Computed values

| crystal | symmetry | functional | remark | result | experimental value |
|---|---|---|---|---|---|
| monoclinic CaAg₂CoF₆ | P2₁/c | r2SCAN+U and HSE06 | - | electronic permittivity 2.52; ionic permittivity 5.71; refractive index 1.59; birefringence 0.009; reflectance below the gap 0.052; electronic polarisability 11.1 Å³ per formula unit | - |
| hexagonal BaCa₂In₆O₁₂ | P6̄ | DFT-HSE06 | - | electronic permittivity 4.02; refractive index 2.00; birefringence 0.029; reflectance below the gap 0.112; electronic polarisability 33.1 Å³ per formula unit | - |
| CsBe2(BO3)F2 | R32 | DFT-HSE06 | - | electronic permittivity 2.20; refractive index 1.48; birefringence 0.060; reflectance below the gap 0.038; electronic polarisability 8.37 Å³ per formula unit | size of the birefringence = 0.064 (at 400 nm) |
| monoclinic KHoP₄O₁₂ | C2/c | DFT-HSE06 | - | electronic permittivity 2.54; refractive index 1.59; birefringence 0.008; reflectance below the gap 0.052; electronic polarisability 18.8 Å³ per formula unit | - |
| orthorhombic Sr(VO)₂(PO₄)₂ | Fdd2 | r2SCAN+U and HSE06 | - | electronic permittivity 3.46; ionic permittivity 7.22; refractive index 1.86; birefringence 0.100; reflectance below the gap 0.091; electronic polarisability 18.6 Å³ per formula unit | - |
| orthorhombic CaTa₃ON₅ | Iba2 | DFT-HSE06 | - | electronic permittivity 7.79; lowest optical vibration at Γ 57 cm⁻¹; highest vibration at Γ, with the longitudinal shift 920 cm⁻¹ | - |
| monoclinic BaLaAgO₃ | P2₁/m | DFT-r2SCAN | - | electronic permittivity 4.19; ionic permittivity 11.2; refractive index 2.05; birefringence 0.043; reflectance below the gap 0.118; electronic polarisability 15.1 Å³ per formula unit | - |
| orthorhombic NaCdPO₄ | Pnma | DFT-r2SCAN | - | electronic permittivity 2.78; ionic permittivity 3.99; refractive index 1.67; birefringence 0.038; reflectance below the gap 0.062; electronic polarisability 7.91 Å³ per formula unit | - |
| MnHfO4 | P2/c | r2SCAN+U and HSE06 | - | electronic permittivity 5.89; ionic permittivity 19.2; refractive index 2.43; birefringence 0.194; reflectance below the gap 0.173; electronic polarisability 9.10 Å³ per formula unit | - |
| hexagonal Fe₂BP₃O₁₂ | P6₃/m | DFT-HSE06 | - | electronic permittivity 3.09; refractive index 1.76; birefringence 0.016; reflectance below the gap 0.076; electronic polarisability 20.4 Å³ per formula unit | - |
| LiAl(PO4)(OH) | P-1 | DFT-r2SCAN | - | electronic permittivity 2.64; ionic permittivity 4.25; refractive index 1.62; birefringence 0.029; reflectance below the gap 0.057; electronic polarisability 6.77 Å³ per formula unit | refractive index = 1.6211 (at 589 nm, least principal value) |
| monoclinic TiGeO₄ | P2₁/c | DFT-r2SCAN | - | electronic permittivity 5.56; ionic permittivity 125; refractive index 2.36; birefringence 0.162; reflectance below the gap 0.164; electronic polarisability 8.52 Å³ per formula unit | - |
| monoclinic PbCo₂(HPO₄)(PO₄)(OH)·H₂O | P2₁/m | r2SCAN+U and HSE06 | has imaginary modes | electronic permittivity 3.19; refractive index 1.78; birefringence 0.043; reflectance below the gap 0.079; electronic polarisability 19.3 Å³ per formula unit; highest polar longitudinal frequency 3796 cm-1 | - |
| Sr3Ga3SbSi2O14 | P321 | DFT-r2SCAN | - | electronic permittivity 3.10; ionic permittivity 9.43; refractive index 1.76; birefringence 0.025; reflectance below the gap 0.076; electronic polarisability 29.8 Å³ per formula unit | - |
| trigonal Mg₂CdO₃ | P3̄m1 | r2SCAN0 | - | electronic permittivity 3.43; lowest optical vibration at Γ 137 cm⁻¹; highest vibration at Γ, with the longitudinal shift 678 cm⁻¹ | - |
| orthorhombic CaAu₂GeS₄ | I222 | r2SCAN and r2SCAN+rVV10 | - | electronic permittivity 6.26; ionic permittivity 7.50; refractive index 2.50; birefringence 0.247; reflectance below the gap 0.184; electronic polarisability 28.0 Å³ per formula unit | - |